[HSEsol] Rb3Au7 (space group Cmmm): D_calc = 10.04 g/cm^3, energy relative to competing phases = -11 meV/atom
[r2SCAN with independent particles and HSE06's gap, at long wavelengths] CaZnTi2O6 (space group P42/nmc): IPA birefringence Δn(0) in the static limit = 0.020, independent-particle refractive index in the long-wavelength limit = 2.29
[DFT-r2SCAN] Th3AlSi3H2 (space group P-62m): electrical resistivity at 300 K = 111.4 μΩ·cm
[DFT-r2SCAN] CaAgAs (space group Pnma): calculated Eg (direct) = 0.21 eV
[DFT-PBEsol] 3C-SiC (space group F-43m), +1% uniaxial strain along [001]: cell volume per atom = 10.4 Å^3/atom [measured: unstrained SiC (F-43m): volume = 10.35 Å³/atom (diffraction)]
[DFT-r2SCAN] TiVAs2 (space group P-3m1): magnetic moment = 0.00 μB/atom
[DFT-r2SCAN] Zr2TiMoGa2 (space group Immm): magnetic moment = 0.00 μB/atom
[DFT-PBE] LiMoF4 (space group P2/c): D_calc = 4.44 g/cm^3, energy relative to competing phases = 21 meV/atom, cohesive energy = 4.60 eV per atom